First-principles data

Within hybrid DFT (HSE06), Ba₂LuVO₆ in #225 is found to have an atomic volume of 14 Å³ per atom. Fe₄PtPd₃ in #123 was studied in EAM (force field), where its atomic volume equals 13 Å³ per atom. H₃S₂ in #1 was studied in r²SCAN+D3(BJ), where its atomic volume equals 15 Å³ per atom. CuCd2AlTe4 in I-42m was studied in r²SCAN+rVV10, where its atomic volume equals 31 Å³ per atom. Within PET-OMAD-S (machine-learned potential), CsCl-type BaTe is found to have an atomic volume of 36 Å³ per atom. In experiments on BaTe (Fm-3m), the volume is 42.62 Å³/atom (diffraction). Ag₂ZnSiTe₄ in #121 was studied in DFT-PBEsol, where its atomic volume equals 29 Å³ per atom.